Within HSE06 fit to orders, Monte Carlo, FeOsO4 (space group P2_12_12) (transition: Néel) is found to have a T_N (HSE06, fit to magnetic configurations) of 820 K.
In the lab, FeTi2O5 (Cmcm) shows a Néel temperature of 41.8 K (with Fe and Ti partly mixed on their sites, by muon-spin rotation, on single crystals). Within HSE06 fit to orders, Monte Carlo, FeTi2O5 (space group Cmcm) (remark: classical, and 26 K with the quantum factor) is found to have a T_N (HSE06, fit to magnetic configurations) of 17 K.
Within HSE06 fit to orders, Monte Carlo, Ni3Fe6TeO15 (space group R3c) (transition: Néel) is found to have a T_N (HSE06, fit to magnetic configurations) of 548 K.